Computed values

1. Ba3 Se7 Th1 [No. 44]: r²SCAN+rVV10 and r²SCAN C44 20.9 GPa, C55 19.1 GPa, C66 16.3 GPa
2. InAlN (In fraction 0.25)/In₀.₁₈₇₅Al₀.₃₇₅Ga₀.₄₃₇₅N heterostructure on a (0001) ZnO substrate: HSE06 + SOC conduction band discontinuity ΔE_c (positive if higher in In₀.₁₈₇₅Al₀.₃₇₅Ga₀.₄₃₇₅N) -0.232 eV, theoretical energy gap of In₀.₂₅Al₀.₇₅N 3.56 eV, theoretical energy gap of In₀.₁₈₇₅Al₀.₃₇₅Ga₀.₄₃₇₅N 3.16 eV
3. molybdenum(VI) oxide (MoO₃) [No. 62]: DFT-r2SCAN electron effective mass along a 0.32 m0, m_e*[010] 1.2 m0, electron effective mass m_e* along the c direction 1.3 m0
4. Au10 Mg1 [No. 12]: DFT-r2SCAN plasma frequency 6.98 eV, Fermi-surface rms average of v_F 11.4 ×10⁵ m/s, ρλ 12.0 ×10⁻¹⁶ Ω m², plasma frequency along the direction where it is lowest 6.80 eV, largest principal plasma frequency 7.11 eV, resistivity scaling figure of merit ρλ for the best axis 11.6 ×10⁻¹⁶ Ω m²
5. monoclinic Al₂O₃(100)/CaAl₄O₇(100) heterostructure: r²SCAN+rVV10 with HSE06 band edges valence band discontinuity ΔE_v (positive if higher in Al₂O₃) 0.0485 eV, conduction band discontinuity ΔE_c (positive if higher in Al₂O₃) 0.807 eV
6. amorphous Ge34Te34Se32: r²SCAN+rVV10 (remark: a learned potential made the glass) density 4.910 g/cc, Young's modulus 21.754 GPa, ⟨CN⟩ 2.670, bond length (mean) 2.523 angstrom, per-atom formation energy -0.067 eV atom⁻¹
7. In1 Nb4 Ru5 [No. 123]: DFT-r2SCAN d(log moment)/d(log volume) 5.30, bulk modulus under hydrostatic loading 220 GPa
8. Sm(0001)/hexagonal GaN(0001)A interface: r²SCAN+rVV10 shortest film–substrate distance 2.16 angstrom, dipole-induced potential shift at the interface -2.26 eV
9. Ce1 Pt5 [No. 191]: DFT-r2SCAN 5d orbital population per Ce atom (occupied states) 2.0, centroid of the occupied Ce 5d PDOS (E_F = 0) -3.42 eV, 4f orbital population per Ce atom (occupied states) 1.2, centroid of the occupied Ce 4f PDOS (E_F = 0) -0.45 eV, 5d orbital population per Pt atom (occupied states) 8.9, centroid of the occupied Pt 5d PDOS (E_F = 0) -3.43 eV
10. strontium stannate (SrSnO₃) [No. 74], C substitutional on O (C_O) (3-fold site), on 1 of 18 sublattice sites: PBE0 theoretical widest gap in the density of states around E_F 3.377 eV, theoretical highest occupied to lowest unoccupied eigenvalue gap 3.377 eV, total spin magnetic moment of the cell 2 μ_B, max. atomic spin moment m_s 0.833 μ_B; vs observed: undoped SrSnO3 (Pnma): band gap 3.93 eV
11. F1 S1 Sr1 [No. 12]: PET-MAD-S 1.6 (machine-learned potential) bulk modulus B_0 43 GPa
12. La4MgMo2O12 [P-1]: PBEsol+DMFT at 600 K magnetic-ion contribution to the states at the poorer edge of the DMFT gap (0 if there is no gap or a wide band sets it) 68 %
13. F2 N1 P1 [No. 36], H interstitial defect (Hᵢ): DFT-HSE06 (+/-) level relative to the valence band maximum 4.11 eV, (+/-) level's depth below the conduction band minimum 3.55 eV
14. As1 Se3 Te1 [No. 11]: r²SCAN+rVV10 C44 19.5 GPa, C55 4.9 GPa, C66 12.6 GPa, C15 -0.6 GPa, C25 1.4 GPa, C35 0.4 GPa
15. C1 V3 [No. 63]: AM05 mean density of states in a window of roughly ±0.2 eV centred on E_F 0.532 states/eV per atom
16. quartz-type boron phosphate [No. 152]: DFT-r2SCAN conduction-band density-of-states effective mass 0.55 m0, conduction-band effective DOS at 300 K 1e+19 cm^-3, energy separation to the next conduction band 0.78 eV, m_h 4.0 m0, hole DOS effective mass 7.5 m0, valence band effective density of states N_v at 300 K 5.2e+20 cm^-3
17. Ag1 Au7 In2 Sn2 [No. 139]: DFT-r2SCAN formation energy per atom -0.09 eV atom⁻¹
18. ordered Sc₀.₅Ga₀.₅N [No. 156], uniaxial strain ∥ [1-100]: -4.5%, transverse dimensions constant: DFT-r2SCAN lowest zone-centre optic mode frequency (negative when imaginary) 137.0 cm-1
19. EuZn2P2 [P-3m1]: r²SCAN+rVV10 net spin moment 1.40 Bohr magnetons per atom; vs observed: saturation moment per atom 1.36 μB (trigonal CaAl2Si2-type, single crystal, 2 K, SQUID magnetisation isotherm)
20. In2 Mg1 Sn1 [No. 99]: DFT-r2SCAN hyperbolic bandwidth 0.00 eV, average interband dielectric loss factor ε″ over the 800–2500 nm band 79
21. ZnGeIn4O8 [R3m]: DFT-PBEsol lowest zone-centre optic mode frequency (negative when imaginary) 53.88 cm-1
22. cobalt distannide (CoSn₂) [No. 140], (100) face, 9.4 Å thick layer: r²SCAN+rVV10 theoretical bandgap energy 0.00 eV
23. AuTe2Cl [Cmcm]: HSE06 + SOC intrinsic c-axis conductivity normalised by the relaxation time τ at 300 K 17 ×10¹⁸ per Ω m s, intrinsic c-axis conductivity normalised by the relaxation time τ at 600 K 21 ×10¹⁸ per Ω m s, intrinsic c-axis conductivity normalised by the relaxation time τ at 900 K 27 ×10¹⁸ per Ω m s
24. ordered Cs₀.₅Rb₀.₅VCl₄ [No. 148]: r²SCAN+U+rVV10 formation energy relative to the convex hull 96 meV atom⁻¹, density 2.65 g/cc
25. double perovskite lanthanum magnesium titanate, F substitutional on O (F_O), crystallographic site 4e, x/a = 0.33, y/b = 0.22, z/c = 0.04: DFT-HSE06 (remark: further charges may be stable) (+/0) level relative to the valence band maximum 4.15 eV, donor ionization energy (+/0) 0.79 eV
26. Nb6GaSn [Pm-3]: DFT-r2SCAN Curie point temperature 64 K, molecular-field ordering temperature 69 K, Weiss temperature 69 K, magnon energy bandwidth 166 meV
27. Bi1 O12 Tl2 U3 [No. 166]: DFT-r2SCAN J_s 0.032 T
28. Ga1 Na1 Ni2 [No. 194]: SevenNet-l3i5 (machine-learned potential) elastic stiffness c44 4.56 GPa, Poisson's ratio (Hill) 0.310
29. Au2 Bi1 K4 Sb1 [No. 38]: r²SCAN+rVV10 V/N 33.5 Å³/atom
30. B2 Ir5 Y3 [No. 127]: DFT-r2SCAN σ_abs/V for a small spherical nanoparticle in water at λ = 400–700 nm 16 μm²/μm³, σ_abs/V for a small spherical nanoparticle in water at λ = 700–1350 nm 3.9 μm²/μm³
31. Cu2 Nb1 Ni9 [No. 123], Mo substitutional on Nb (Mo_Nb), on 1 of 4 sublattice sites: optPBE-vdW mean density of states in a window of roughly ±0.4 eV centred on E_F 1.162 states/eV per atom, electron spin polarization in an energy window around E_F -31.11 %, total spin magnetic moment of the cell 9.877 μ_B, max. atomic spin moment m_s 0.515 μ_B
32. Ag3 F7 Po1 [No. 8]: DFT-r2SCAN Po-site V_zz -6.09 ×10²¹ V/m², asymmetry parameter of the electric field gradient at Po 0.09